Simulation summary

## InMnLaSe3 (No. 11)
r²SCAN+rVV10 results
calculated band gap: 1.4 eV

## calcium gluconate (No. 5), (001) facet, terminated by H over O, from the bulk band edges
HSE06 results
surface electron affinity: 0.3 eV

## PbTlTeI (No. 160)
r²SCAN+rVV10 results
mean Bader charge (Tl): 0.53 e
mean Bader charge (Pb): 0.82 e
mean Bader charge (Te): -0.77 e
mean Bader charge (I): -0.58 e

## Ni2Mn (No. 141)
r2SCAN results
shear modulus: 85 GPa
Young's modulus: 220 GPa

## TiTe (P-6m2)
HISS results
calculated band gap: 0.0 eV

## Ag4TiTe4 (I-42m), at 300 K
r²SCAN+rVV10 results
lattice thermal conductivity (a): 0.70 W/(m K)
lattice thermal conductivity (b): 0.70 W/(m K)
lattice thermal conductivity (c): 0.46 W/(m K)

## film of Ru(10-10) on TiSe(10-10)
r²SCAN+rVV10 results
work of separation: 3.33 J/m²
shortest distance across: 2.37 Å
contact potential: 0.92 eV

## Ti2Fe3Sn (P63/mmc)
r2SCAN results
interband ε2 (0.5 eV): 70
interband ε2 (0.75 eV): 61
interband ε2 (1 eV): 48
interband ε2 (1.25 eV): 37
interband ε2 (1.5 eV): 31
interband ε2 (2 eV): 22

## Li2ZrTeO6 (R3), electrons
r²SCAN + SOC results
highest power factor over relaxation time (300 K): 12 ×10¹⁰ W/(m K² s)
highest power factor over relaxation time (600 K): 32 ×10¹⁰ W/(m K² s)
highest power factor over relaxation time (900 K): 53 ×10¹⁰ W/(m K² s)

## zinc disulfide (No. 205)
r2SCAN results
highest polar longitudinal frequency: 266 cm-1

## In3Ag8Ba3 (No. 12)
r2SCAN results
calculated band gap: 0.0 eV

## Au3Ta (No. 129)
MACE-MPA-0 (machine-learned potential) results
energy of formation: 0.0 eV/atom

## GaAuHf4C2 (No. 187)
r2SCAN results
unscreened plasma energy of free electrons: 4.16 eV
least unscreened plasma energy over polarisations: 2.43 eV
lowest plasmon: 15.53 eV
sunlight absorbed by an opaque piece: 47 %
daylight through a 10 nm film: 31 %
width of hyperbolic range: 0.00 eV

## CuAu-ordered GaAlAs2 (P-4m2)
QSGW results
calculated band gap: 2.3 eV

## C5H11NO5S (No. 2)
r²SCAN+rVV10 results
electrons per atom (filled shells, N 2p): 3.9
band centre from the valence band top (filled shells, N 2p): -4.73 eV
electrons per atom (filled shells, S 3p): 1.3
band centre from the valence band top (filled shells, S 3p): -7.13 eV

## Pt3PdLu4Si4 (No. 5)
r2SCAN results
density: 10.82 g/cm³
mean distance to the nearest neighbour: 2.586 Å
lattice constant a: 5.686 Å
lattice constant b: 14.28 Å
lattice constant c: 5.686 Å
β of the conventional cell: 90.17 °

## SnZnK2Br6 (No. 146)
HSE06 results
calculated least direct gap: 3.50 eV
calculated band gap with spin-orbit coupling: 3.42 eV
calculated least direct gap with spin-orbit coupling: 3.46 eV

## Ir4Cu3CaO12 (No. 204), neutral O vacancy, in the oxygen-rich limit
r2SCAN results
defect formation energy: 3.2 eV

## CuGe2As3 (No. 44), (100) facet, 7.9 Å slab
LDA results
density of states within about 0.2 eV of the Fermi level: 0.254 states/eV per atom

## lutetia (No. 62)
HSE06 results
calculated band gap: 5.8 eV
experiment: Lu2O3 (cubic, Ia-3): band gap = 5.8 eV

## nickel dioxide (No. 186)
r²SCAN+U+rVV10 results
energy above hull: 155 meV/atom
density: 5.21 g/cm³

## WVO5 (No. 15)
r2SCAN results
mean distance from V to its 5 nearest neighbours: 2.048 Å

## Al4RhNi3 (No. 123)
r2SCAN results
energy of formation: -0.8 eV/atom

## BaSrZn2O2Te2 (P3m1)
r2SCAN results
electronic permittivity: 5.48
ionic permittivity: 5.73
refractive index: 2.34
birefringence: 0.310
reflectance below the gap: 0.161
electronic polarisability: 28.2 Å³ per formula unit

## ordered ZnTe0.5Se0.5 (No. 160), temperature: 600 K
r²SCAN+rVV10 results
median free path (heat carriers): 46 nm
median speed (heat carriers): 2.1 km/s
median lifetime (heat carriers): 23 ps

## PdZnCuF6 (No. 163)
r²SCAN shifted to the HSE06 gap results
refractive index at long wavelengths: 1.64
electronic permittivity: 2.69
refractive index at 589 nm: 1.67
birefringence at long wavelengths: 0.035
birefringence at 589 nm: 0.036
Abbe number: 30

## full-Heusler SnZrRu2
r2SCAN results
remark: may be too low, without LO-TO splitting
highest phonon frequency: 279 cm-1

## GaZnBaF7 (No. 14), Ba-site Tb, in the growth limit that most favours this defect
r²SCAN with HSE06 band edges results
formation energy with Fermi level at valence band top (charge +1): -3.68 eV
formation energy with Fermi level at valence band top (charge 0): 2.11 eV
formation energy with Fermi level at valence band top (charge -1): 9.32 eV

## film of Na(110) on Ti5Te4(100)
r²SCAN+rVV10 results
work of separation: 0.491 J/m²
shortest distance across: 3.16 Å
contact potential: -0.861 eV

## SmRh(110)/SrO(100)
r²SCAN+rVV10 with HSE06 band edges results
remark: this method failed a lab check: a barrier's change between two metals on one substrate; 4f levels left out
hole barrier: 3.72 eV

## CuUP2 (No. 139), +3% (001) biaxial strain
r2SCAN results
net moment: 0.5 μB/atom
experiment: CuUP2 (I4/mmm): net moment = 0.245 μB/atom (by magnetic measurements, on a single crystal)

## CdCa2SO6 (No. 148)
LDA results
remark: doubtful: it includes the strain energy of another functional's geometry
energy of formation: -2.2 eV/atom